Within r²SCAN, Au3Cs4Tl (Pmm2) is found to have an unscreened Drude ħω_p of 1.94 eV, a minimum Drude plasma frequency over polarization directions of 0.47 eV, a lowest plasmon energy of 1.19 eV, an above-plasmon transparency window width of 0.00 eV, a solar absorptance α_s (opaque) of 71 % and a light transmittance τ_v of a 10 nm layer of 57 %.
Within r²SCAN with HSE06 band edges, aluminum nitride (0001) with a TaIr overlayer (remark: this method failed its lab check) is found to have a Schottky barrier height for electrons of 2.12 eV and a Schottky barrier height for holes of 3.49 eV.
Within r²SCAN+U, BaSrMn2O6 (P63/mmc) is found to have a net magnetization of 0.0 Bohr magnetons per atom.
ordered Ta2.5Nb1.5Pt (Amm2) was studied in MACE-MPA-0 (machine-learned potential), where its enthalpy of formation equals -0.2 eV atom⁻¹.
Within PBEsol+SOC, FeOPdTe (Pmmn) (uudd state) is found to have a D(E) averaged from about 0.4 eV below to about 0.4 eV above E_F of 0.854 states/eV per atom, a highest spin magnetic moment among all atomic sites of 2.793 μB, a maximum on-site orbital magnetic moment (absolute value) of 0.094 μB and an energy relative to the FM-initialized state of 132.1 meV per Fe atom.
Co5Ni4 (I4/mmm) (shear strain of +0.75% between the [001] and [110] directions) was studied in BEEF-vdW, where its calculated energy gap equals 0.0 eV.
Within r²SCAN with spin–orbit coupling, holes in U2SiO8·2H2O (Fddd) is found to have a thermopower at 300 K for a doping level of 1e+18 cm⁻³ of 577 uV/K, a thermopower at 300 K for a doping level of 1e+19 cm⁻³ of 380 uV/K, a thermopower at 300 K for a doping level of 1e+20 cm⁻³ of 192 uV/K and a thermopower at 300 K for a doping level of 1e+21 cm⁻³ of 60 uV/K.
beryllium telluride (110) (F-43m)/bismuth ferrite (11-20) (R3c) was studied in r²SCAN+rVV10, where its work of separation equals 1.64 J m-2, its smallest cross-interface atomic separation equals 1.52 angstrom and its interfacial dipole energy equals 0.45 eV.
Cu4K2Se9Y4 (C2/m) (absolute temperature 300 K) was studied in r²SCAN, where its phonon frequency at 50% of cumulative κ_lat (grain size 100 nm) equals 42 cm-1 and its phonon frequency at 90% of cumulative κ_lat (grain size 100 nm) equals 117 cm-1.
C8H4KNO2 (P21/c) was studied in HSE, where its calculated bandgap in the monolayer limit equals 3.88 eV.
Within PET-OMAD-S (machine-learned potential), In3Ga2AlAs6 (C222) is found to have an atomic volume of 25 Å^3/atom.
Hf3Si2 (P4/mbm) (-2% biaxial strain in the (110) plane) was studied in MACE-MPA-0 (machine-learned potential), where its atomic volume equals 17 Å^3/atom.
BiNbO4 (Pnna) was studied in DD-r²SCANH with spin-orbit coupling, where its calculated energy gap equals 4.6 eV. Experimentally, it has a band gap of 3.08 eV (powder, diffuse reflectance).
C7H7CaNO6 (C2/c) was studied in r²SCAN+rVV10, where its compression modulus equals 25 GPa.
Mo3W4 (C2/m) was studied in r²SCAN, where its density of states at the Fermi energy including spin-orbit interaction equals 0.44 per eV per atom.
CoDy6Te2 (P-62m) was studied in r²SCAN+rVV10, where its (ρλ)_max (worst transport axis) equals 46.3 ×10⁻¹⁶ Ω m² and its spin polarisation of the current equals 35 %.